First-principles data

Formula; Symmetry; System; measured; Method; Average volume per atom [Å³/atom]
zinc-blende CdS; F-43m; -; volume = 24.81 Å³/atom (diffraction); DFT-LDA; 24.1
NbCrP; Pnma, #62; -; -; DFT (PBEsol); 13.2
gold(I) bromide; Cmme, #67; -; AuBr (I41/amd): volume = 27.85 Å³/atom (diffraction); r2SCAN+rVV10; 27.5
Mn2GeTe3; R-3m, #166; -; -; r2SCAN+rVV10; 24.9
CuScTeS; P21/m; -; -; r2SCAN meta-GGA; 23.6
Hg4Se3S; P-43m, #215; -; -; DFT (PBEsol); 28.1
KTaO3; Pm-3m; -; volume = 12.69 Å³/atom (298 K, diffraction); DFT (PBE); 12.8
B2 MgLa; -; -; volume = 31.05 Å³/atom (diffraction); DFT (PBEsol); 29.9
BiI2Br; C2/m, #12; -; -; r2SCAN+rVV10; 39.6
MgH2P2O5; Pm, #6; -; -; DFT (PBE); 22.3
Cs2SrTa2O7; C2/c; -; -; r2SCAN meta-GGA; 20.9
rutile SnO2; P42/mnm; at 6 GPa; SnO2 (P42/mnm) at ambient pressure: volume = 11.91 Å³/atom (diffraction); DFT-LDA; 11.6
gallium phosphide; -; at 2 GPa; GaP (F-43m) at ambient pressure: volume = 20.24 Å³/atom (diffraction); GFN1-xTB (tight binding); 21.9
LiSbSiO4; P21; -; -; r2SCAN+U; 13.6
K2Pd3S4; Fmmm, #69; -; -; r2SCAN meta-GGA; 23.5
WMoSi4; C2/m, #12; -; -; DFT (PBEsol); 13.3
NaMgHg2; P4/mmm, #123; -; -; r2SCAN meta-GGA; 22.6
CaPtSn; Pnma, #62; -; -; r2SCAN meta-GGA; 22.4
LuRe2BC; Cmcm, #63; -; -; DFT-LDA; 12.6
Sc16O21; P-1, #2; -; -; r2SCAN meta-GGA; 12.9
WC-type tantalum nitride; -; -; volume = 10.78 Å³/atom (diffraction); r2SCAN+SOC; 10.8
BaAlSn; P63/mmc; -; -; r2SCAN meta-GGA; 32.6
NiZn3; I4/mmm, #139; -; -; r2SCAN meta-GGA; 12.6
zincblende zinc sulfide; F-43m, #216; biaxially strained by -1% in the (001) plane; unstrained ZnS (F-43m): volume = 20.51 Å³/atom (diffraction); PBEsol+D3; 18.9